Calculated properties

Q: What does HSEsol+SOC give for TaAu5 (P4/mmm, No. 123)?
A: The V/N is 16.8 A^3/atom.

Task: estimate the r²SCAN result for TiAsS (Immm, No. 71).
Answer: V/N 16.8 A^3/atom

Q: What does r2SCAN+rVV10 give for MgHg2Se2S (Cmc21, No. 36)?
A: The V/N is 26.7 A^3/atom.

Task: estimate the GGA-PBEsol result for Rh3Ir5 (I-4m2, No. 119).
Answer: V/N 13.8 A^3/atom

Task: estimate the r²SCAN result for Ba3Ir2Si4 (C2/m, No. 12).
Answer: V/N 24.9 A^3/atom

Q: What does r2SCAN+rVV10 give for wurtzite aluminum arsenide?
A: The V/N is 22.7 A^3/atom.
Experimentally, AlAs (F-43m) has a volume of 22.67 Å³/atom (diffraction).

Task: estimate the HSE result for Ga2NAs (P3m1) (+0.5% biaxial strain in the (11-20) plane).
Answer: V/N 16.7 A^3/atom

Q: What does HSE12s give for Nb4Co3Ir5 (P2/m, No. 10) (remark: doubtful)?
A: The V/N is 15.1 A^3/atom.